DFT results

## tetragonal ordered AgBr0.2I0.8 in I4/mmm
PET-MAD-S 1.6 (machine-learned potential) results
cell volume per atom: 28 Å³ per atom

## ZnNbF6 in P312, at 5 GPa
SevenNet-l3i5 (machine-learned potential) results
cell volume per atom: 13 Å³ per atom

## AgIn2Sn2 in Fmm2
DFT-PBEsol results
cell volume per atom: 24 Å³ per atom

## CuSn2GaO4 in C2/m, +1% uniaxial strain along [001]
optB88-vdW results
cell volume per atom: 15 Å³ per atom

## monoclinic Hg3SbI3 in Pm
r2SCAN+rVV10 results
cell volume per atom: 37 Å³ per atom

## cubic Hf4N in Pm-3m
LAK results
cell volume per atom: 19 Å³ per atom

## triclinic TlAg2(CO3)2 in P-1
DFT-r2SCAN results
cell volume per atom: 15 Å³ per atom

## alpha-titanium
SevenNet-l3i5 (machine-learned potential) results
cell volume per atom: 17 Å³ per atom
measured: volume 17.64 Å³/atom (diffraction)

## monoclinic MnSnSe3 in P2_1/m
r2SCAN+rVV10 results
cell volume per atom: 24 Å³ per atom

## orthorhombic PtRh2Zn in Cmmm
DFT-HSE06 results
cell volume per atom: 14 Å³ per atom

## hexagonal La3Mg3Pd2Pt in P-62m
DFT-r2SCAN results
cell volume per atom: 24 Å³ per atom

## rhombohedral Ca2CuZn3 in R-3m
DFT-r2SCAN results
cell volume per atom: 19 Å³ per atom

## tetragonal TiCu2Si2 in I4/mmm
DFT-r2SCAN results
cell volume per atom: 13 Å³ per atom

## Y4Fe4Ga in C2/m
DFT-r2SCAN results
cell volume per atom: 21 Å³ per atom

## monoclinic Ga2S3 in Cc
PET-OMAD-S (machine-learned potential) results
cell volume per atom: 21 Å³ per atom
measured: volume 21.34 Å³/atom (294 K, diffraction)

## orthorhombic TlCdSb in Pnma
r2SCAN+SOC results
cell volume per atom: 29 Å³ per atom
measured: volume 28.34 Å³/atom (diffraction)